r²SCAN+rVV10 gives ordered Ta1.5Nb0.5Se in P4mm a volume of 18.9 Å³/atom.
r²SCAN+D3(BJ)-ATM gives an aluminum dopant on a niobium site in t-lanthanum niobate (1 out of 8) a calculated widest gap near the Fermi level of 3.983 eV and a calculated gap between filled and empty levels of 0.000 eV. As measured, undoped LaNbO4 (monoclinic fergusonite, C2/c) has a band gap of 4.35 eV (powder, UV-vis diffuse reflectance).
r²SCAN+rVV10 with HSE06 band edges gives the CuGaSe2(101)/ZnSnP2(101) heterojunction, fit 2 (remark: this method missed its lab check) a valence offset (film less substrate) of -0.27 eV and a conduction offset (film less substrate) of -0.62 eV.
r2SCAN meta-GGA gives NaRbCsF3 in P2_1/m a hole mass (at 2° from a) of 3.0 m_e, a hole mass (along b) of 7.1 m_e and a hole mass (at 2° from the normal to the ab plane) of 34 m_e.
MACE-MPA-0 (machine-learned potential) predicts that Zn4VTi in F-43m (remark: not the ground state) has a lowest optical phonon at the zone centre (negative if imaginary) of 78.20 cm⁻¹.
r2SCAN meta-GGA predicts that La2TeO5 in P21/c has an energy above hull of 92 meV/atom, a cohesive energy of 5.79 eV/atom, a density of 6.29 g/cm³ and a formation energy with spin-orbit coupling of -2.738 eV/atom.
r2SCAN meta-GGA predicts that AuRuSc2 (0 0 1) in P4/mmm (Au-terminated, with Sc beneath and, on the other side, Sc-terminated, with Ru beneath) has a mean surface energy of 1.37 J/m² and a mean tensile surface stress averaged over directions of 1.7 N/m.
r2SCAN meta-GGA predicts that ordered Ba0.5Ca0.5Pd in R-3m has a permittivity at 633 nm (ε1) of -2.1 and a permittivity at 633 nm (ε2) of 10.